Simulation summary

CdAl4As4Se (R3m, #160), selenium-on-arsenic antisite, site 3a at 0 0 0.05, in the growth that favours it most; r2SCAN with HSE06 band edges; formation energy with Fermi level at valence band top (charge +1) -0.93 eV; formation energy with Fermi level at valence band top (charge 0) 1.26 eV
Sr4Zn3In (I4/mmm, #139); DFT-r2SCAN; nearest neighbours (Sr–Zn) 3.37 Å; nearest neighbours (Sr–In) 3.43 Å
wurtz-stannite AgCd2GaS4, -4.5% biaxial strain in the (001) plane, other dimensions held; PBEsol+D3(BJ); theoretical smallest direct gap 1.090 eV; vs lab value: unstrained AgCd2GaS4 (Pmn21): band gap 2.28 eV (single crystal, 297 K, optical absorption edge)
Sr2Pt3CuAl4 (P-4m2, #115); DFT-r2SCAN; mean Bader charge (Sr) 1.40 e; mean Bader charge (Pt) -2.85 e; mean Bader charge (Cu) -0.94 e; mean Bader charge (Al) 1.67 e